DFT results

DFT (r2SCAN) predicts that Li2SrGeSe4 in I-42m, No. 121 has a cell volume per atom of 24.3 Å^3/atom.
DFT (r2SCAN) predicts that quartz-type GaPO4 has a mass per unit volume of 3.55 g/cm³, an energy above the convex hull of competing phases of -60 meV atom⁻¹ and a cohesive energy of the solid of 5.24 eV atom⁻¹. Experimentally, GaPO4 (P3121) has a density of 3.567 g/cm³ (trigonal).
DFT (r2SCAN) predicts that the copper iridium sulfide CuIrS2 in R-3m, No. 166 has an E_above_hull of 51 meV atom⁻¹, a cohesive energy of the solid of 4.61 eV atom⁻¹, a mass per unit volume of 7.22 g/cm³ and a formation energy with SOC of -0.382 eV atom⁻¹.
r2SCAN+rVV10 gives Nb6SI9 in P-1, No. 2 an E_form of -0.69 eV atom⁻¹.
LDA (VWN) gives the bismuth ruthenium aluminum oxide Bi2RuAlO6 in R-3, No. 148 a density of states N(E) averaged over approximately E_F ± 0.2 eV of 0.490 states/eV per atom, a spin polarization around the Fermi energy of -78.21 % and a max. atomic spin moment m_s of 0.651 Bohr magnetons.
r2SCAN + spin-orbit coupling predicts that the potassium calcium thorium fluoride K2CaThF8 in I-4m2, No. 119 has a spin-orbit-induced spin splitting in the valence band of 0.00 meV and a magnitude of the conduction-band spin splitting of 0.00 meV.
DFT (r2SCAN) predicts that orthorhombic LaInO3 in Pnma, No. 62 has a static dielectric constant of 24.6. In the lab, LaInO3 (Pnma) shows a static permittivity of 23.7 (orthorhombic perovskite, single crystal).
r2SCAN with HSE06 band edges predicts that a selenium antisite on the zinc site (Se_Zn) in Zn3Se2S in Cc, No. 9 (site at 0.0 0.24 0.51, multiplicity 4, Wyckoff letter a) (remark: further charges may be stable) has a zero-phonon line for electron capture in charge state +1 of 1.90 eV, an E_rel (e⁻ capture at q = +1) of 0.48 eV, a mean phonon energy E_ph for capture of an electron by the +1 charge state of 22 meV, a classical NMP barrier (e⁻ capture, initial charge state +1) of 1.04 eV, a PL peak position for radiative electron capture by the +1 charge state of 1.42 eV and a luminescence band width at 300 K for capture of an electron by the defect with charge +1 of 0.38 eV.